DFT results

SrCa2F (Fd-3m) was studied in r2SCAN+rVV10, where its field gradient Vzz (Sr) equals 0.00 ×10²¹ V/m², its field gradient Vzz (Ca) equals -4.30 ×10²¹ V/m², its field gradient's asymmetry (Ca) equals 0.00, its quadrupole coupling size (Ca) equals 4.24 MHz, its highest NQR line (Ca) equals 0.909 MHz and its field gradient Vzz (F) equals 0.00 ×10²¹ V/m².
La3Pd7P4 (C2/m) was studied in DFT (r2SCAN), where its mean interband ε2 from 800 to 2500 nm equals 22.
Within DFT (r2SCAN), La2NiCuC (P4/mmm) is found to have a unscreened plasma energy of free electrons of 4.30 eV, a least unscreened plasma energy over polarisations of 3.68 eV, a lowest plasmon of 7.79 eV, a sunlight absorbed by an opaque piece of 45 %, a daylight through a 10 nm film of 30 % and a width of hyperbolic range of 0.00 eV.
Within r2SCAN+rVV10, Ga(010)/monolayer h-BN is found to have a unrelaxed work of separation of 0.220 J/m², a spacing of 3.798 Å and a work function of the contact of 4.820 eV.
Within DFT (r2SCAN), Sr2Pt3Al5 (Ibam) is found to have a states at the Fermi level per eV per atom of its element (Sr 4d) of 0.42, a states at the Fermi level per eV per atom of its element (Pt 5d) of 0.20 and a states at the Fermi level per eV per atom of its element (Al 3p) of 0.37.
Ca3(SeO4)(TeO3)2 (P2_1) was studied in DFT (r2SCAN), where its vibrational free energy (50 K) equals 64 meV/atom, its vibrational free energy (100 K) equals 61 meV/atom, its vibrational free energy (200 K) equals 49 meV/atom, its vibrational free energy (298 K) equals 29 meV/atom, its vibrational free energy (600 K) equals -69 meV/atom and its vibrational free energy (1000 K) equals -254 meV/atom.
Within DFT (r2SCAN), Au2ZrGa (I4/mmm) is found to have a mean Bader basin volume (Au) of 21.7 Å³, a mean Bader basin volume (Zr) of 13.6 Å³ and a mean Bader basin volume (Ga) of 15.6 Å³.
Within DFT (r2SCAN), Cu5Au6Zn (Immm) is found to have an electrons per atom (filled shells, Cu 3d) of 9.8, a band centre from the Fermi level (filled shells, Cu 3d) of -2.56 eV, an electrons per atom (filled shells, Au 5d) of 9.8, a band centre from the Fermi level (filled shells, Au 5d) of -4.92 eV, an electrons per atom (filled shells, Zn 3d) of 10 and a band centre from the Fermi level (filled shells, Zn 3d) of -7.84 eV.
Within DFT (r2SCAN), molybdomenite (PbSeO3) is found to have an electronic permittivity of 4.34, an ionic permittivity of 25.8, a refractive index of 2.08, a birefringence of 0.128, a reflectance below the gap of 0.123 and an electronic polarisability of 10.0 Å³ per formula unit. Measurements on PbSeO3 (P21/m) find a refractive index of 2.12 (mineral optics).
Within r2SCAN+rVV10 with HSE06 band edges, P42/mbc SeO2(100) on I41/amd ZrSiO4(110) is found to have a valence offset (film less substrate) of -0.20 eV and a conduction offset (film less substrate) of -1.67 eV.
L11 PtCu (R-3m) was studied in rev-vdW-DF2, where its volume equals 14 Å³ per atom.
Within DFT (r2SCAN), PdPt2Te2 (P-1) is found to have a field gradient Vzz (Pd) of 3.69 ×10²¹ V/m², a field gradient's asymmetry (Pd) of 0.71, a quadrupole coupling size (Pd) of 59.0 MHz and a highest NQR line (Pd) of 16.4 MHz.
ZnGa (P4/mmm) was studied in DFT (r2SCAN), where its plasma frequency equals 12.15 eV, its rms Fermi velocity equals 16.9 ×10⁵ m/s, its resistivity times mean free path equals 5.85 ×10⁻¹⁶ Ω m², its lowest plasma frequency equals 11.51 eV, its highest plasma frequency equals 12.45 eV and its resistivity times mean free path along best axis equals 5.56 ×10⁻¹⁶ Ω m².
AsS2 (P-1) was studied in r2SCAN+rVV10, where its nearest neighbours (S–S) equals 2.09 Å and its nearest neighbours (As–S) equals 2.24 Å.
SrLa2Se4 (Cmcm) was studied in r2SCAN+rVV10, where its energy above hull equals 82 meV/atom, its cohesive energy equals 5.33 eV/atom and its density equals 5.18 g/cm³.
Within vdW-DF-cx, Pt2Al3 (P-3m1) is found to have an energy of formation of -1.0 eV per atom. Experiment gives it a formation enthalpy of -475 kJ/mol (quoted from the de Boer and Pretorius compilations).
Within DFT (r2SCAN), SrLaRhO4 (I4mm) is found to have a states at the Fermi level per eV per atom of its element (Sr 4d) of 0.006, a states at the Fermi level per eV per atom of its element (La 5d) of 0.005, a states at the Fermi level per eV per atom of its element (La 4f) of 0.001, a states at the Fermi level per eV per atom of its element (Rh 4d) of 0.19 and a states at the Fermi level per eV per atom of its element (O 2p) of 0.022.
Hole-type charge carriers in CsAuS (Cmcm) was studied in HSE06 with spin–orbit coupling, where its highest power factor over relaxation time (300 K) equals 5.9 ×10¹⁰ W/(m K² s), its highest power factor over relaxation time (600 K) equals 18 ×10¹⁰ W/(m K² s) and its highest power factor over relaxation time (900 K) equals 29 ×10¹⁰ W/(m K² s).
Ag7O8(NO3) (Fmm2) was studied in DFT (r2SCAN), where its volume equals 13 Å³ per atom.
Within hybrid DFT (HSE06), CdSrPBr (R3m) is found to have an energy of formation of -1.2 eV per atom.
Au8Al2Ge (C2/m) was studied in DFT (r2SCAN), where its states at Fermi level with spin-orbit coupling equals 0.25 per eV per atom.
ordered Hg0.5Zn0.5Te (P-4m2) was studied in r2SCAN+rVV10, where its electrons per atom (filled shells, Te 5p) equals 4.9 and its band centre from the valence band top (filled shells, Te 5p) equals -2.56 eV.
Within r2SCAN+rVV10, TlRuO4Cl (C2/m) is found to have a volume of 19 Å³ per atom.
BaV4O9 (P2/c) (double counting: fixed, bands: pbesol, kelvin: 600) was studied in PBEsol+DMFT at 600 K with a fixed double counting, where its magnetic ions' share of the states at the poorer edge of the gap by DMFT, taken as 0 if there is no gap or a wide band sets it equals 0.00 %.
BiGaO3 (R3c) was studied in DFT (r2SCAN), where its largest shear thickness coupling k2 equals 74.4 %, its largest clamped film e31f equals 9.05 C/m² and its largest harvesting figure equals 96.1 GPa.
tetragonal beta-Bi2O3 was studied in DFT (r2SCAN), where its refractive indices for light polarised (across c) equals 2.381 and its refractive indices for light polarised (along c) equals 2.409. In experiments on Bi2O3 (P21/c), the refractive index is 2.45 (at 589 nm). In experiments on Bi2O3 (α, P21/c), the refractive index is 2.43 (at 589 nm).
Within r2SCAN+rVV10, LaBi2 (Cmmm) is found to have an absorption of a small sphere in water (400 to 700 nm) of 14 μm²/μm³ and an absorption of a small sphere in water (700 to 1350 nm) of 5.3 μm²/μm³.
Within r2SCAN+rVV10, cubic NaF(100)/tetragonal SnF4(001) is found to have a work of separation of 0.14 J/m², a shortest distance across of 2.51 Å and an interface dipole of -0.17 eV.
HfAgZnIn (P4mm) was studied in HISS, where its density of states within about 0.2 eV of the Fermi level equals 0.348 states/eV per atom and its mean Fermi velocity equals 6.986 10⁵ m/s.
Within DFT (r2SCAN), Th2PbC (P63/mmc) is found to have a volume of 26 Å³ per atom.
Na2LiPS4 (I-42m) was studied in DFT (r2SCAN), where its nearest neighbours (P–S) equals 2.06 Å, its nearest neighbours (Li–S) equals 2.54 Å and its nearest neighbours (Na–S) equals 2.92 Å.
MgAuAl (Cmcm) was studied in PET-OMAD-S (machine-learned potential), where its energy of formation equals -0.4 eV per atom.